Computed values

Q: What does r²SCAN give for Cl₂CuO₂Sr₂ in I4/mmm?
A: The volume is 17.7 Å³ per atom.
When it is measured, the volume is 17.63 Å³/atom (diffraction).

Q: What does r²SCAN give for Cu3SiSeS3 in Cm?
A: The field gradient Vzz (Si) is 0.28 ×10²¹ V/m², the field gradient's asymmetry (Si) is 0.25, the field gradient Vzz (Se) is 21.7 ×10²¹ V/m² and the field gradient's asymmetry (Se) is 0.24.